cubic SrF2: calculated and measured properties

### LO phonon
| source | value | notes |
|---|---|---|
| HSE06 | 382 cm⁻¹ | calculated |
| LDA | 399 cm⁻¹ | calculated |
| PBE | 366 cm⁻¹ | calculated |
| r²SCAN0 | 397 cm⁻¹ | calculated |
| PBE0 | 383 cm⁻¹ | calculated |
| r²SCAN+rVV10 | 394 cm⁻¹ | calculated |
| B3LYP | 376 cm⁻¹ | calculated |
| r²SCANh | 392 cm⁻¹ | calculated |
| HSEsol | 394 cm⁻¹ | calculated |
| RPBE | 350 cm⁻¹ | calculated |
| r²SCAN+D3 | 392 cm⁻¹ | calculated |
| PBEsol | 381 cm⁻¹ | calculated |
| r2SCAN | 386 cm⁻¹ | calculated |
| PBE+D3 | 375 cm⁻¹ | calculated |
| experiment | 375 cm⁻¹ | - |

### Volume
| source | value | notes |
|---|---|---|
| PBE+D3(BJ)+SOC | 16.2 Å³/atom | calculated |
| PBE | 16.75 Å³/atom | calculated |
| PET-OMat-S (machine-learned potential) | 16.82 Å³/atom | calculated |
| WC | 15.94 Å³/atom | calculated |
| r²SCAN0 | 15.98 Å³/atom | calculated |
| revPBE | 17.45 Å³/atom | calculated |
| PBE+D3 | 16.54 Å³/atom | calculated |
| r²SCAN+D3(BJ) | 15.93 Å³/atom | calculated |
| PBEsol, at 300 K with vibrations, on the crystal relaxed again in that | 16.25 Å³/atom | calculated |
| HSE06 | 16.35 Å³/atom | calculated |
| PBEsol | 15.99 Å³/atom | calculated |
| LDA | 15.14 Å³/atom | calculated |
| r2SCAN | 16.18 Å³/atom | calculated |
| PBE0 | 16.32 Å³/atom | calculated |
| experiment | 16.26 Å³/atom | diffraction |
| experiment | 15.54 Å³/atom | diffraction |

### Thermal expansion at 300 K
| source | value | notes |
|---|---|---|
| r2SCAN | 16.32 10⁻⁶/K | calculated |
| PBEsol | 17.83 10⁻⁶/K | calculated |
| PET-OMAD-S (machine-learned potential) | 18.89 10⁻⁶/K | calculated |
| LDA | 15.26 10⁻⁶/K | calculated |
| experiment | 17.5 10⁻⁶/K | 270 K, interferometry |

### Entropy at 300 K
| source | value | notes |
|---|---|---|
| r2SCAN | 80.19 J/(K mol SrF2) | calculated |
| PBEsol | 82.05 J/(K mol SrF2) | calculated |
| PET-OMAD-S (machine-learned potential) | 82.74 J/(K mol SrF2) | calculated |
| LDA | 77.94 J/(K mol SrF2) | calculated |
| experiment | 82 J/(mol K) | standard entropy, cubic |
| experiment | 82.1 J/(mol K) | standard entropy, 298 K |
| experiment | 82.13 J/(mol K) | standard entropy, 298 K |
| experiment | 82.11 J/(mol K) | standard entropy, 298.15 K, evaluated compilation |

### TO phonon
| source | value | notes |
|---|---|---|
| r2SCAN | 221 cm⁻¹ | calculated |
| HSEsol | 221 cm⁻¹ | calculated |
| PBEsol | 213 cm⁻¹ | calculated |
| AM05 | 201 cm⁻¹ | calculated |
| revPBE | 176 cm⁻¹ | calculated |
| HSE06+D3 | 222 cm⁻¹ | calculated |
| LDA | 236 cm⁻¹ | calculated |
| PBE | 195 cm⁻¹ | calculated |
| PBE0 | 208 cm⁻¹ | calculated |
| HSE06 | 206 cm⁻¹ | calculated |
| B3LYP | 204 cm⁻¹ | calculated |
| BEEF-vdW | 187 cm⁻¹ | calculated |
| r²SCAN-L | 223 cm⁻¹ | calculated |
| RPBE | 171 cm⁻¹ | calculated |
| experiment | 219 cm⁻¹ | infrared absorption maximum |
| experiment | 217 cm⁻¹ | fluorite |
| experiment | 224 cm⁻¹ | fluorite, 100 K |

### Bulk modulus
| source | value | notes |
|---|---|---|
| r2SCAN | 74 GPa | calculated |
| PBE+D3 | 68 GPa | calculated |
| optB88-vdW | 70.7 GPa | calculated |
| HSE06+D3 | 74.7 GPa | calculated |
| r²SCAN, Reuss's bound at 300 K | 68.9 GPa | calculated |
| r²SCAN+D4 | 75.5 GPa | calculated |
| RPBE | 54.7 GPa | calculated |
| PBE0 | 70 GPa | calculated |
| AFQMC | 74.5 GPa | calculated |
| LDA | 85.4 GPa | calculated |
| HSE06 | 69.6 GPa | calculated |
| vdW-DF2 | 66.5 GPa | calculated |
| PBEsol | 73.54 GPa | calculated |
| PBE | 64.6 GPa | calculated |
| experiment | 69.9 GPa | - |
| experiment | 68.08 GPa | fluorite, 300 K, isothermal, ultrasonic pulse |
| experiment | 70 GPa | cubic, 293 K, polycrystal average from single-crystal data |
| experiment | 71.4 GPa | at 298 K, by ultrasonic pulse superposition, on a single crystal |

### Highest zone-center phonon (calculated without LO-TO splitting)
| source | value | notes |
|---|---|---|
| r²SCAN0 | 293 cm⁻¹ | calculated |
| r²SCAN+D3 | 293 cm⁻¹ | calculated |
| PBE0 | 281 cm⁻¹ | calculated |
| AM05 | 275 cm⁻¹ | calculated |
| PBE | 272 cm⁻¹ | calculated |
| vdW-DF-cx | 284 cm⁻¹ | calculated |
| r2SCAN | 288.2 cm⁻¹ | calculated |
| HSE06+D3 | 293 cm⁻¹ | calculated |
| B3LYP | 277 cm⁻¹ | calculated |
| HSE06 | 280 cm⁻¹ | calculated |
| PET-OMAD-S (machine-learned potential) | 280.1 cm⁻¹ | calculated |
| PBEsol | 284 cm⁻¹ | calculated |
| PET-MAD, harmonic, on a structure that the potential relaxed and DFT didn't | 285 cm⁻¹ | calculated |
| LDA | 301.2 cm⁻¹ | calculated |
| experiment | 383 cm⁻¹ | fluorite, 300 K |

### Density
| source | value | notes |
|---|---|---|
| r²SCAN+U | 4.3 g/cm³ | calculated |
| HSE06 | 4.25 g/cm³ | calculated |
| PBEsol | 4.355 g/cm³ | calculated |
| PBE | 4.15 g/cm³ | calculated |
| r²SCAN0 | 4.35 g/cm³ | calculated |
| r²SCAN+U+rVV10 | 4.36 g/cm³ | calculated |
| r2SCAN | 4.3 g/cm³ | calculated |
| r²SCAN+rVV10 | 4.36 g/cm³ | calculated |
| experiment | 4.24 g/cm³ | fluorite |
| experiment | 4.2 g/cm³ | - |

### C11
| source | value | notes |
|---|---|---|
| OFR2 | 132 GPa | calculated |
| HSE06 | 124 GPa | calculated |
| PBE+D3 | 119 GPa | calculated |
| BEEF-vdW | 108 GPa | calculated |
| RPBE | 104 GPa | calculated |
| PBEsol | 125.5 GPa | calculated |
| rVV10 | 123 GPa | calculated |
| PBE | 116 GPa | calculated |
| LAK | 132 GPa | calculated |
| PBEsol+D3(BJ) | 141.5 GPa | calculated |
| PBE0 | 124 GPa | calculated |
| LDA | 139.8 GPa | calculated |
| PET-MAD-S 1.6+D3(BJ) (machine-learned potential) | 128.7 GPa | calculated |
| r2SCAN | 128 GPa | calculated |
| experiment | 123.5 GPa | fluorite, single crystal, 300 K, ultrasonic |
| experiment | 124 GPa | - |

### Poisson's ratio
| source | value | notes |
|---|---|---|
| rev-vdW-DF2 | 0.292 | calculated |
| revPBE+D3 | 0.287 | calculated |
| LDA | 0.307 | calculated |
| PBEsol | 0.298 | calculated |
| SCAN | 0.301 | calculated |
| B3LYP | 0.287 | calculated |
| vdW-DF3-opt2 | 0.296 | calculated |
| HSE06+D3 | 0.293 | calculated |
| rVV10 | 0.301 | calculated |
| PBE | 0.289 | calculated |
| PBE0 | 0.287 | calculated |
| r2SCAN | 0.293 | calculated |
| revPBE | 0.281 | calculated |
| HSE06 | 0.287 | calculated |
| experiment | 0.29 | - |
| experiment | 0.289 | fluorite, 300 K, Hill average of single-crystal constants, ultrasonic pulse |
| experiment | 0.287 | 300 K, Hill average of single-crystal elastic constants |